First-principles data

- M'-yttrium orthotantalate [No. 13]: PBEsol (remark: doubtful: it includes the strain energy of another functional's geometry) formation energy -3.39 eV per atom; vs experiment: formation enthalpy = -2067 kJ/mol (M' monoclinic, powder, 298 K, oxide melt solution calorimetry with literature oxide enthalpies)
- Pb2SSe [No. 12]: PBEsol (remark: doubtful: it includes the strain energy of another functional's geometry) formation energy -0.61 eV per atom
- PdSe3Sr2 [No. 71]: SevenNet-l3i5 (machine-learned potential) formation energy -1.38 eV per atom
- BS4V [No. 82]: PBE (remark: doubtful: it includes the strain energy of another functional's geometry) formation energy -0.41 eV per atom